DFT results

Task: estimate the DFT-HSE06 result for In2AsP in P-4m2.
Answer: electronic dielectric constant 10.36, wavenumber of the lowest optical phonon at the Γ point 64 cm^-1 and highest optical phonon frequency for q → 0 including the nonanalytic term 325 cm^-1

Task: estimate the DFT-r2SCAN result for lutetium molybdate (Lu$_2$Mo$_3$O$_{12}$) in C2/c.
Answer: electronic dielectric constant 4.26, lattice contribution to the permittivity ε$_{latt}$ 8.15, real part of the refractive index 2.06, linear birefringence 0.060, reflectance R (hν < E$_g$) 0.120 and α$_{el}$ 27.2 Å³ per formula unit

Q: What does DFT-HSE06 give for BaMn$_2$O$_{14}$P$_4$ in P$\bar{1}$?
A: The electronic dielectric constant is 2.91, the real part of the refractive index is 1.70, the linear birefringence is 0.143, the reflectance R (hν < E$_g$) is 0.068 and the α$_{el}$ is 26.2 Å³ per formula unit.

Q: What does r2SCAN+U and HSE06 give for CoO$_6$SnTe in P$\bar{3}$1c?
A: The electronic dielectric constant is 3.86, the lattice contribution to the permittivity ε$_{latt}$ is 6.57, the real part of the refractive index is 1.96, the linear birefringence is 0.150, the reflectance R (hν < E$_g$) is 0.106 and the α$_{el}$ is 12.2 Å³ per formula unit.

Q: What does DFT-HSE06 give for C$_{16}$H$_{12}$Ag$_2$N$_8$ in P$\bar{1}$?
A: The electronic dielectric constant is 2.89, the real part of the refractive index is 1.70, the linear birefringence is 0.300, the reflectance R (hν < E$_g$) is 0.067 and the α$_{el}$ is 38.9 Å³ per formula unit.

Task: estimate the DFT-r2SCAN result for S$_2$Sb in P2$_1$/c.
Answer: electronic dielectric constant 10.86

Q: What does DFT-r2SCAN give for Ca3Ga3TaSi2O14 in P321?
A: The electronic dielectric constant is 3.27, the lattice contribution to the permittivity ε$_{latt}$ is 20.4, the real part of the refractive index is 1.81, the linear birefringence is 0.068, the reflectance R (hν < E$_g$) is 0.083 and the α$_{el}$ is 29.2 Å³ per formula unit.

Task: estimate the DFT-HSE06 result for ferrous pyrophosphate (Fe$_2$P$_2$O$_7$) in P$\bar{1}$.
Answer: electronic dielectric constant 2.99, real part of the refractive index 1.73, linear birefringence 0.030, reflectance R (hν < E$_g$) 0.072 and α$_{el}$ 11.7 Å³ per formula unit

Q: What does DFT-HSE06 give for BaS$_2$Sr in R$\bar{3}$m?
A: The electronic dielectric constant is 4.28, the real part of the refractive index is 2.07, the linear birefringence is 0.004, the reflectance R (hν < E$_g$) is 0.121 and the α$_{el}$ is 14.9 Å³ per formula unit.

Q: What does DFT-HSE06 give for cesium copper trichloride (CsCuCl$_3$) in P6$_1$22?
A: The electronic dielectric constant is 3.14, the real part of the refractive index is 1.77, the linear birefringence is 0.092, the reflectance R (hν < E$_g$) is 0.078 and the α$_{el}$ is 13.1 Å³ per formula unit.
Experiment gives CsCuCl3 (P6122) a refractive index of 1.885 (powder, at 589 nm, along c, grain immersion).

Q: What does DFT-HSE06 give for thallium selenoiodide (Tl$_6$SeI$_4$) in P4/mnc?
A: The electronic dielectric constant is 6.86, the real part of the refractive index is 2.62, the linear birefringence is 0.105, the reflectance R (hν < E$_g$) is 0.200 and the α$_{el}$ is 63.7 Å³ per formula unit.

Q: What does r2SCAN+U and HSE06 give for Mg2MnO4 in Cmmm?
A: The electronic dielectric constant is 3.97, the lattice contribution to the permittivity ε$_{latt}$ is 5.92, the real part of the refractive index is 1.99, the linear birefringence is 0.517, the reflectance R (hν < E$_g$) is 0.110 and the α$_{el}$ is 8.55 Å³ per formula unit.

Task: estimate the DFT-HSE06 result for H$_6$IrNa$_3$ in Pnma.
Answer: electronic dielectric constant 3.08, real part of the refractive index 1.76, linear birefringence 0.027, reflectance R (hν < E$_g$) 0.075 and α$_{el}$ 11.3 Å³ per formula unit

Q: What does DFT-HSE06 give for Ba$_8$F$_2$OSb$_4$ in I4/mmm?
A: The electronic dielectric constant is 7.14, the real part of the refractive index is 2.67, the linear birefringence is 0.115, the reflectance R (hν < E$_g$) is 0.207 and the α$_{el}$ is 81.8 Å³ per formula unit.

Task: estimate the r2SCAN+U and HSE06 result for farringtonite-type Co$_2$MgO$_8$P$_2$.
Answer: electronic dielectric constant 2.69, lattice contribution to the permittivity ε$_{latt}$ 3.22, real part of the refractive index 1.64, linear birefringence 0.051, reflectance R (hν < E$_g$) 0.059 and α$_{el}$ 13.8 Å³ per formula unit

Q: What does DFT-HSE06 give for Ba$_4$OP$_2$ in I4mm?
A: The electronic dielectric constant is 6.88, the real part of the refractive index is 2.62, the linear birefringence is 0.030, the reflectance R (hν < E$_g$) is 0.201 and the α$_{el}$ is 34.6 Å³ per formula unit.